DFT results

crystal  symmetry  method  result  experiment
KTiO4B  P3c1, No. 158  r2SCAN  calculated least direct gap 3.55 eV  -
BiCsO2  C2/c, No. 15  HSE06  calculated least direct gap 3.40 eV  -
beta-TaON  -  r2SCAN  calculated least direct gap 2.58 eV  smallest direct gap 2.67 eV (powder, optical)
Li4GeSe4  Fmm2  r2SCAN  calculated least direct gap 2.13 eV  -
Rb2TlGe3F9  P3c1  HSE06  calculated least direct gap 5.26 eV; calculated band gap with spin-orbit coupling 4.67 eV  -
WLiO3F  C2/m, No. 12  HSE06  calculated least direct gap 5.53 eV  -
TiIn4Ge3O14  P21/m, No. 11  HSE06  calculated least direct gap 3.28 eV  -
CsGe2Br5  Cm, No. 8  HSE06+D3  calculated least direct gap 2.06 eV; density 4.29 g/cm³  -
Na4SiO4  C2/c  HSE06  calculated least direct gap 5.01 eV  -
hexagonal BiK3  P63/mmc, No. 194  HSE06  calculated least direct gap 0.54 eV  -
PtNaKAs2  P21/c, No. 14  HSE06  calculated least direct gap 1.55 eV  -
Pd3K2S4  Fmmm, No. 69  HSE06  calculated least direct gap 2.17 eV  -
SnSr2Ba2Te5  Imm2, No. 44  r2SCAN+rVV10  calculated least direct gap 1.20 eV  -
BiBO3  R3m  HSE06  calculated least direct gap 4.78 eV  -
AlLi4H3O2  R-3m, No. 166  HSE06  calculated least direct gap 5.11 eV  -
Ag2BaO2  P-3m1, No. 164  HSE06  calculated least direct gap 1.81 eV  -
orthorhombic LuLaO3  -  HSE06  calculated least direct gap 6.36 eV  optical gap 5.6 eV (at an unstated temperature, on a single crystal)
BeV2O6  P43212  HSE06  calculated least direct gap 4.22 eV  -
Lu2CsF7  Cmmm, No. 65  HSE06  calculated least direct gap 8.78 eV  -
VMgAgF6  Imma, No. 74  HSE06  calculated least direct gap 3.37 eV  -
InAu3Cl6  R-3, No. 148  HSEsol  calculated least direct gap 3.74 eV; density 5.73 g/cm³; energy above competing phases 63 meV/atom  -
body-centered cubic Ag3PO4  -  HSE06  calculated least direct gap 1.92 eV  -
PaO2F  R-3m  HSE06  calculated least direct gap 4.58 eV  -
TaSr2Na3O6  C2/m, No. 12  HSE06  calculated least direct gap 5.26 eV; calculated band gap with spin-orbit coupling 5.25 eV; density 5.03 g/cm³; energy above competing phases 14 meV/atom  -